Computed values

We ran r2SCAN+rVV10 on Ba2 Ga1 Rh1 [R3m] and found that its volume is 36 Å^3/atom.
We ran r²SCAN on Ge4 Sb4 Ti3 W1 [P4/nmm] and found that its volume is 19 Å^3/atom.
We ran PET-OMAD-S (machine-learned potential) on N5 Ta2 V2 Zr1 [P3m1] and found that its volume is 10 Å^3/atom.
When Ag1 Mg2 O6 W1 [P1] is calculated with r²SCAN, the volume is 11 Å^3/atom.
We ran r²SCAN on Ca2 Mg2 Zn1 [C2/c] and found that its volume is 27 Å^3/atom.
When HfTi2V6Mn3 [Immm] (-3.6% biaxial strain in the (001) plane) is calculated with HISS, the volume is 13 Å^3/atom.
When Fe1 In1 Ru1 Ta1 [F-43m] (spin polarization neglected) is calculated with r2SCAN+rVV10, the volume is 15 Å^3/atom.
When As1 Bi3 Se6 [R3m] ((0001) plane strained biaxially by +2%) is calculated with r2SCAN+D3(BJ), the volume is 28 Å^3/atom.
As measured, CaC2 (P-1) has a volume of 16.32 Å³/atom (diffraction). We ran GGA-PBEsol on calcium carbide [P-1] and found that its volume is 15 Å^3/atom.
We ran PET-OMAD-S (machine-learned potential) on Cd5 S4 Se2 Sn1 [P-3m1] and found that its volume is 21 Å^3/atom.
When MoGe2 (Pnma) is measured, the volume is 15.65 Å³/atom (diffraction). When beta-molybdenum digermanide is calculated with r2SCAN+D3(BJ), the volume is 15 Å^3/atom.
In experiments on Ta3B4 (Immm), the volume is 10.30 Å³/atom (diffraction). When Ta3B4 [Immm] is calculated with HSE, the volume is 10 Å^3/atom.
When La3YO6 [R-3] is calculated with r²SCAN, the volume is 18 Å^3/atom.
When Bi1 F2 Sr2 [I4/mmm] is calculated with GAM, the volume is 26 Å^3/atom.
In experiments on TaTe2 (C2/m), the volume is 26.32 Å³/atom (diffraction). When tantalum ditelluride [Pa-3] is calculated with BEEF-vdW, the volume is 28 Å^3/atom.
As measured, SnS (Pnma) has a volume of 24.19 Å³/atom (diffraction). When SnS [P41212] is calculated with r2SCAN+rVV10, the volume is 24 Å^3/atom.